formula; symmetry; case; functional; theoretical E_g [eV]; experimental value
PbGe2Cl6; C2/m; [100] axis strained uniaxially by -2%; LMBJ; 4.00; -
InGaSb2; P-4m2; 2 + 2 superlattice; SOGGA; 0.00; Ga0.5In0.5Sb (alloy, F-43m): band gap 0.43 eV
CaTa2O6 (calcium metatantalate); C2/m; -; evGW0@r2SCAN; 6.70; CaTa2O6 (phase not stated): band gap 4.0 eV
LaLuO3; Pnma; +2% uniaxial strain along [100], other dimensions held; r2SCAN; 4.63; LaLuO3 (Pnma): optical gap 5.6 eV (at an unstated temperature, on a single crystal)
Sr2YWO6; C2/m; -; HSE06; 1.23; -
Sc2S2ICl; Pmm2; -; HSE06; 2.59; -
Sn4Sb2Te; R-3m; -; r2SCAN+rVV10; 0.00; -
In2Zn15P12; C2/c; -; DD-r2SCANH with spin-orbit coupling; 0.96; -
PbTi2O5; Pmmn; at 3 GPa; TPSSh; 2.77; -
Li3CaMgPN4; P21/m; -; HSEsol; 3.44; -
C6H16F6N2OTi; P-1; -; HSE06; 6.19; -
Zr2NiBaN4; Cmcm; -; HSE06; 0.00; -